Simulation summary

With DFT-r2SCAN, we obtain for cubic Pd6Ag2P in Fm-3m, cubic an ε2^inter(3 eV) of 11 and an ε2^inter(5 eV) of 5.1.
With DFT-HSE06, we obtain for the (010) facet of orthorhombic Ba3Sn2O7 in Cmmm, orthorhombic (O-terminated, with Ba beneath, from the bulk band edges) a VBM depth below vacuum of 4.46 eV.
Calculations on TaNbSe3 in P21/m with DFT-r2SCAN yield a CIE L* of 68, a colour parameter a* of -1, a yellowness (b*) of 0.00 and a colour coordinate C* (CIELAB) of 1.
Calculations on orthorhombic MoO3 with r2SCAN + spin-orbit coupling yield an energy separation of the spin-split valence bands of 0.00 meV, a VB spin-splitting coefficient α of 0.00 eV Å, a spin splitting ΔCB of 0.00 meV and a coefficient α of the linear-in-k spin splitting in the conduction band of 0.00 eV Å.
With r2SCAN with HSE06 band edges, we obtain for V on Ti's site in TiGeO4 in Cmmm a zero-phonon line energy E_ZPL for capture of a hole by the defect with charge 0 of 1.70 eV, a Franck-Condon shift dFC for capture of a hole by a center of charge 0 of 0.86 eV, an avg. phonon energy (h⁺ capture at q = 0) of 77 meV, a lower bound on the electron–phonon coupling strength (Huang–Rhys S) for hole capture at defect charge 0 of 11.2 and a PL peak position for radiative hole capture by the 0 charge state of 0.84 eV.
Calculations on Cs2KYbF6 in Fm-3m with DFT-HSE06 yield a computed minimum vertical gap between the valence and conduction bands of 6.81 eV.
Calculations on orthorhombic HfGa2Al8 in Immm, orthorhombic with DFT-r2SCAN yield an occupation n_5d per Hf atom of 3.6, a centre of gravity of the occupied Hf 5d states with respect to the Fermi energy of -2.32 eV, an occupation n_4s per Ga atom of 1.1, a centre of gravity of the occupied Ga 4s states with respect to the Fermi energy of -5.97 eV, an occupation n_4p per Ga atom of 2.0 and a centre of gravity of the occupied Ga 4p states with respect to the Fermi energy of -3.80 eV.
With r2SCAN+rVV10, we obtain for Cs3Y2ScS6 in C2/m a formation energy per atom of -2.12 eV per atom.
Calculations on tetragonal Cr2ReO6 in P42/mnm, tetragonal with DFT-r2SCAN yield a density of 6.99 g cm⁻³, a ΔE vs. competing phases of 10 meV/atom and an E_coh of 5.63 eV per atom.
With DFT-r2SCAN, we obtain for Sr2Pt4InSb3 in P-4m2 a density of 10.3 g cm⁻³.
Calculations on monoclinic CsAlSe2 in C2/c, monoclinic with r2SCAN+rVV10 yield a cell volume per atom of 33.3 Å³/atom.
Calculations on alpha-GeSe in Pnma with DFT-HSE06 yield a computed minimum vertical gap between the valence and conduction bands of 1.36 eV and a computed electronic band gap Eg with SOC included of 1.34 eV. In experiments on it, the smallest direct gap is 1.21 eV (orthorhombic layered, 300 K, photoreflectance) and the band gap is 1.16 eV (orthorhombic).